When C34H28N4 (C2/m) is measured, the volume is 10.25 Å³/atom (296 K, diffraction).
Q: What does LDA give for C34H28N4 [C2/m, #12]?
A: The V/N is 8.6 A^3/atom.